Calculated properties

Q: What does r2SCAN+U give for AgCoTeO6 (space group Cc)?
A: The K/G is 2.22, the longitudinal acoustic velocity is 5.46 km s⁻¹, the transverse wave speed cT is 2.90 km s⁻¹, the Debye sound velocity vD is 3.24 km s⁻¹, the Debye temperature is 426 K and the minimum phonon thermal conductivity is 1.2 W m⁻¹ K⁻¹.

Task: estimate the vdW-DF-C09 result for NPtV3 (space group C2/m) (remark: doubtful: it includes the strain energy of another functional's geometry).
Answer: enthalpy of formation -0.95 eV/atom

Q: What does DFT (r2SCAN) give for AlIrMgTi (space group F-43m)?
A: The powder SHG coefficient is 40.4 pm/V, the largest second-harmonic generation d coefficient for all-parallel polarisations is 55.1 pm/V, the refractive index n is 4.354 and the nonlinear optical Miller delta δM is 0.007 pm/V.

In the lab, As4S3 (Pnma) shows a = 9.12, b = 7.99, c = 10.1 Å (diffraction, on the paper's own axes).
Q: What does optB86b-vdW give for dimorphite (As4S3)?
A: The lattice constant a is 9.025 Å, the b is 7.911 Å and the c lattice constant is 10.202 Å.

Task: estimate the r2SCAN with HSE06 band edges result for the Al_{Zn} defect in S2TeZn3 (space group Cc) (4a (0, 0.08, 0), allowed μi giving the lowest defect ΔHf) (remark: further charges may be stable).
Answer: defect formation energy E^f for a mid-gap Fermi level 0.11 eV

Q: What does r2SCAN+rVV10 give for Ca2Ni (space group C2/m)?
A: The width of the hyperbolic frequency range is 0.00 eV and the ⟨ε2^inter⟩ (800–2500 nm) is 31.

Task: estimate the HSE06 with spin–orbit coupling result for Au3La3Sb4 (space group I-43d).
Answer: number density of carriers of each sign without doping at 600 K 4.8e+16 per cm³ and number density of carriers of each sign without doping at 900 K 1.2e+18 per cm³

Task: estimate the r2SCAN with HSE06 band edges result for the Va_{N} defect in α-NaFeO2-type HfN2Sr (space group R-3m) (remark: further charges may be stable).
Answer: zero-phonon energy for electron capture at a centre of charge +3 0.63 eV, Franck–Condon shift for electron capture at charge +3 0.51 eV, average phonon energy for electron capture in charge state +3 44 meV, HR factor S, lower limit (e⁻ capture, charge state +3) 11.4 and classical barrier height Eb for radiationless electron capture at defect charge +3 0.01 eV